## ZrYSi2O3N3 (Cc, no. 9)
DFT-HSE06 results
computed min. direct gap: 4.40 eV
computed Eg (with SOC): 4.24 eV

## CrNa2KBr6 (R3, no. 146)
DFT-HSE06 results
computed min. direct gap: 3.29 eV

## URb2Se2S2 (Immm, no. 71)
DFT-HSE06 results
computed min. direct gap: 1.29 eV
computed Eg (with SOC): 0.94 eV
computed spin-orbit-corrected direct band-gap energy: 1.05 eV

## germanium(II) sulfide (R3m, no. 160)
DFT-HSE06 results
computed min. direct gap: 0.74 eV
computed Eg (with SOC): 0.59 eV
experiment: GeS (Pnma): smallest direct gap = 1.7 eV (single crystal, 20 K, photoreflectance), band gap = 1.8 eV (300 K)

## BaSeS (Cmcm)
DFT-HSE06 results
computed min. direct gap: 2.00 eV
computed Eg (with SOC): 1.84 eV

## FeCuLuBaO5 (P4mm, no. 99)
DFT-HSE06 results
computed min. direct gap: 3.42 eV

## C18H16 (P21/c, no. 14)
DFT-HSE06 results
computed min. direct gap: 4.44 eV
computed Eg (with SOC): 4.21 eV

## La6O8Se (R-3)
DFT-r2SCAN results
computed min. direct gap: 3.84 eV

## C7H7NO5 (P21/c, no. 14)
DFT-HSE06 results
computed min. direct gap: 4.89 eV
computed Eg (with SOC): 4.78 eV

## ZnCd2HgSb4 (P21, no. 4)
DFT-HSE06 results
computed min. direct gap: 0.68 eV
mass density: 7.19 g/cm³
signed distance to the hull of all other phases (positive above): 28 meV atom⁻¹

## C16H13Cl2N3S (C2/c, no. 15)
DFT-HSE06 results
computed min. direct gap: 2.76 eV
computed Eg (with SOC): 2.72 eV

## W2Rb3Cl9 (P63/mmc, no. 194)
r2SCAN+U+rVV10 results
computed min. direct gap: 3.99 eV
computed Eg (with SOC): 3.68 eV

## potassium lanthanum sulfide (R-3m, no. 166)
DFT-HSE06 results
computed min. direct gap: 3.78 eV
computed Eg (with SOC): 3.44 eV
experiment: KLaS2 (R-3m): band gap = 3.82 eV (doped, band edge in photoluminescence excitation)

## TiMnLi4O6 (C2, no. 5)
r2SCAN+U results
computed min. direct gap: 3.07 eV

## GaInLa2O6 (P21/c, no. 14)
DFT-HSE06 results
computed min. direct gap: 4.89 eV
computed Eg (with SOC): 4.89 eV

## Ca2ZrTiO6 (P21/c)
GW (G₀W₀@r2SCAN) results
computed min. direct gap: 5.05 eV
renormalisation factor Z at the valence-band maximum: 0.76
renormalisation factor Z at the conduction-band minimum: 0.76
computed Eg (with SOC): 5.03 eV
computed spin-orbit-corrected direct band-gap energy: 5.03 eV

## SrTl3Rb3Br8 (R-3m, no. 166)
DFT-HSE06 results
computed min. direct gap: 4.61 eV
computed Eg (with SOC): 4.21 eV
computed spin-orbit-corrected direct band-gap energy: 4.36 eV

## NbFrCl6 (C2/c, no. 15)
DFT-HSE06 results
computed min. direct gap: 3.43 eV
computed Eg (with SOC): 3.38 eV
computed spin-orbit-corrected direct band-gap energy: 3.41 eV

## Bi4Te4O12ICl3 (P1, no. 1)
DFT-HSE06 results
computed min. direct gap: 4.04 eV
computed Eg (with SOC): 3.34 eV
mass density: 5.84 g/cm³
signed distance to the hull of all other phases (positive above): 11 meV atom⁻¹

## RhCrLi4O6 (P1, no. 1)
DFT-HSE06 results
computed min. direct gap: 1.86 eV

## W2NdCsO8 (C2/c, no. 15)
DFT-HSE06 results
remark: 4f levels left out
computed min. direct gap: 5.22 eV
computed Eg (with SOC): 5.14 eV

## GaMn2SrAsO3 (I4mm, no. 107)
DFT-HSE06 results
computed min. direct gap: 1.39 eV

## Nb5Li3O14 (R3, no. 146)
DFT-HSE06 results
computed min. direct gap: 4.72 eV
computed Eg (with SOC): 4.72 eV
mass density: 4.74 g/cm³
signed distance to the hull of all other phases (positive above): 28 meV atom⁻¹

## Rb2Sb4S7 (P21/c, no. 14)
DFT-HSE06 results
computed min. direct gap: 1.95 eV
computed Eg (with SOC): 1.84 eV
computed spin-orbit-corrected direct band-gap energy: 1.92 eV

## germanium oxide (Pna21, no. 33)
DFT-HSE06 results
computed min. direct gap: 5.78 eV
computed Eg (with SOC): 5.66 eV
experiment: GeO2 (rutile, P42/mnm): band gap = 4.68 eV (10 K, optical absorption), band gap = 4.68 eV

## MnBaS2 (P4/nmm, no. 129)
DFT-HSE06 results
computed min. direct gap: 2.06 eV

## Sn2Be2AsP3 (C2, no. 5)
DFT-HSE06 results
computed min. direct gap: 1.61 eV
computed Eg (with SOC): 1.44 eV
computed spin-orbit-corrected direct band-gap energy: 1.58 eV

## Ca2Mn2O5 (Pbam)
DFT-HSE06 results
computed min. direct gap: 3.48 eV

## MnVP2O8F2 (P-1, no. 2)
r2SCAN+U results
computed min. direct gap: 1.52 eV

## TiCs2P2 (Ibam, no. 72)
DFT-HSE06 results
computed min. direct gap: 0.99 eV
computed Eg (with SOC): 1.00 eV

## Mn3Rb2Se4 (Ibam, no. 72)
DFT-HSE06 results
computed min. direct gap: 3.34 eV

## MgSrK2Cl6 (P21/c, no. 14)
DFT-HSE06 results
computed min. direct gap: 6.86 eV
computed Eg (with SOC): 6.83 eV